{"formula": "SrCa2PN", "sg": "P4/mmm", "xc": "r2SCAN", "mean electron effective mass [electron masses]": 0.29}
{"formula": "MnNi5Cu6", "sg": "Immm", "case": "at 6 GPa", "xc": "r2SCAN", "net magnetic moment [μB per atom]": 0.49}
{"formula": "Ba6Sb3O", "sg": "Cmc21, No. 36", "xc": "r²SCAN+rVV10", "shear modulus [GPa]": 7.7, "Young's modulus [GPa]": 20.9, "Poisson ratio": 0.36, "density [g/cm³]": 4.58, "hydrostatic bulk modulus [GPa]": 24.7, "universal anisotropy index": 0.90}
{"formula": "SrAu5Al2", "sg": "Immm, No. 71", "xc": "r2SCAN", "width of hyperbolic range [eV]": 0.00, "mean interband ε2 from 800 to 2500 nm": 45}
{"formula": "NbVPt3Zn", "sg": "I4/mmm, No. 139", "xc": "r2SCAN", "density of states within about 0.4 eV of the Fermi level [states/eV per atom]": 0.555, "highest zone-centre vibration of the computed cell [cm⁻¹]": 265.2, "energy of mixing from V2Pt3Zn and Nb2Pt3Zn in the P4/mmm structure [meV/atom]": 5.806}
{"formula": "Mg2ZrRh", "sg": "I4/mmm", "xc": "r2SCAN", "nearest neighbours (Zr–Rh) [Å]": 2.74, "nearest neighbours (Mg–Rh) [Å]": 2.79, "nearest neighbours (Mg–Mg) [Å]": 3.06}
{"formula": "CuPt4Al5", "sg": "P4/m, No. 83", "xc": "r2SCAN", "density [g/cm³]": 11.50, "mean distance to the nearest neighbour [Å]": 2.616, "lattice constant a [Å]": 6.658, "lattice constant c [Å]": 3.188, "mean distance from the Cu site to its 14 nearest neighbours [Å]": 2.791}
{"formula": "amorphous silicon calcium oxynitride (Ca/(Si+Ca) = 0.23, N/(N+O) = 0.52)", "xc": "r²SCAN+rVV10", "remark": "a learned potential made the glass", "Cahill-Pohl minimum thermal conductivity at 300 K [W/(m K)]": 1.3, "Cahill-Pohl minimum thermal conductivity at high temperature [W/(m K)]": 1.6, "longitudinal speed of sound [km/s]": 7.37, "transverse speed of sound [km/s]": 4.21}
{"formula": "Sc3NiIr2", "sg": "P4/mmm", "xc": "r2SCAN", "nearest neighbours (Sc–Ni) [Å]": 2.74, "nearest neighbours (Sc–Ir) [Å]": 2.77}
{"formula": "2H-tungsten(IV) selenide", "xc": "PBE+U", "remark": "the highest polar mode's", "TO phonon at Γ [cm⁻¹]": 299}
{"formula": "HgAsP", "sg": "R3m, No. 160", "xc": "r²SCAN + spin-orbit coupling", "remark": "The undoped crystal's own electrons and holes change the coefficient by 10 μV/K or more up to 10¹⁸ per cm³ at 600 K and up to 10¹⁹ at 900 K, and the second set's often at heavier doping and lower temperature too. Those values, of which some even have their sign reversed, hang on the gap, and on giving electrons and holes the same relaxation time. r2SCAN usually makes a gap too narrow. HSE06 gives these bands a gap of 0.70 eV", "undoped Seebeck coefficient (a, 300 K) [μV/K]": -958, "undoped Seebeck coefficient (a, 600 K) [μV/K]": -557, "undoped Seebeck coefficient (a, 900 K) [μV/K]": -423, "undoped Seebeck coefficient (c, 300 K) [μV/K]": 511, "undoped Seebeck coefficient (c, 600 K) [μV/K]": 274, "undoped Seebeck coefficient (c, 900 K) [μV/K]": 198}
{"formula": "NbNiP", "sg": "Pnma, No. 62", "case": "dilute solid solution of tin", "xc": "r2SCAN", "remark": "it replaces P", "heat of solution at saturation [eV]": 1.61, "change of volume [Å³ per solute atom]": 11.4}
{"formula": "Zr2Mo3Co", "sg": "R-3m, No. 166", "xc": "r²SCAN + spin-orbit coupling", "magnetic anisotropy constant [MJ/m³]": 0.21, "magnetic anisotropy energy [meV per magnetic atom]": 0.13}
{"formula": "TaRu2", "sg": "P63/mmc", "xc": "PBEsol", "density of states within about 0.2 eV of the Fermi level [states/eV per atom]": 0.931, "shear modulus (Hill average) [GPa]": 70.87, "Young's modulus (Hill average) [GPa]": 196.2, "elastic constant C11 [GPa]": 400.5, "elastic constant C12 [GPa]": 326.5, "elastic constant C13 [GPa]": 145.0}
{"formula": "LiInSi2O6", "sg": "C2/c, No. 15", "xc": "r2SCAN", "elastic constant (C44) [GPa]": 71.4, "elastic constant (C55) [GPa]": 58.0, "elastic constant (C66) [GPa]": 74.4, "elastic constant (C15) [GPa]": 14.3, "elastic constant (C25) [GPa]": 10.4, "elastic constant (C35) [GPa]": 2.6}
{"formula": "HfZrCuSi4", "sg": "Cmcm, No. 63", "xc": "r2SCAN", "shear modulus [GPa]": 100, "Young's modulus [GPa]": 241, "Poisson ratio": 0.21, "density [g/cm³]": 6.71, "hydrostatic bulk modulus [GPa]": 135, "universal anisotropy index": 0.38}
{"formula": "NiRhTe4", "sg": "P2/m, No. 10", "xc": "r²SCAN+rVV10", "mean Bader charge (Ni) [e]": 0.07, "mean Bader charge (Rh) [e]": -0.21, "mean Bader charge (Te) [e]": 0.04}
{"formula": "Y2ScTe", "sg": "Amm2, No. 38", "xc": "r²SCAN+rVV10", "states at the Fermi level [per eV per atom]": 0.41}
{"formula": "CuHg2InTe4", "sg": "Cm, No. 8", "case": "+3.6% biaxial strain in the (010) plane", "xc": "MACE-MPA-0 (machine-learned potential)", "volume [Å³ per atom]": 35.5}
{"formula": "Fr2CuF5", "sg": "P4/mmm, No. 123", "xc": "r²SCAN+D4", "density of states within about 0.4 eV of the Fermi level [states/eV per atom]": 0.246, "spin polarisation near the Fermi level [%]": 48.73}
{"formula": "BaZnSnS4", "sg": "Fdd2, No. 43", "case": "K_Ba, site 8a at 0 0 0.5", "xc": "r²SCAN+rVV10 with HSE06 band edges", "remark": "further charges may be stable", "zero phonon line (electron capture at charge 0) [eV]": 2.82, "relaxation energy (electron capture at charge 0) [eV]": 0.61, "mean phonon energy (electron capture at charge 0) [meV]": 26, "lower bound on the Huang Rhys factor (electron capture at charge 0)": 23.3, "classical barrier to nonradiative capture (electron capture at charge 0) [eV]": 2.02, "emission peak if radiative (electron capture at charge 0) [eV]": 2.21}
{"formula": "Rb2ZnO2", "sg": "Ibam, No. 72", "xc": "r2SCAN", "lowest optical phonon at the zone centre (negative if imaginary) [cm⁻¹]": 53.46, "mean electronic relative permittivity": 3.221, "long-wavelength refractive index (mean over directions)": 1.795}
{"formula": "SrMoO4", "sg": "C2/m", "measured": "SrMoO4 (I41/a): volume = 14.59 Å³/atom (diffraction)", "xc": "HSE06", "volume [Å³ per atom]": 19.1}
{"formula": "Ti0.6P0.4O2.2 in contact with 4H-SiC", "xc": "r²SCAN with hybrid band edges", "remark": "a learned potential made the glass", "hole barrier [eV]": 1.979}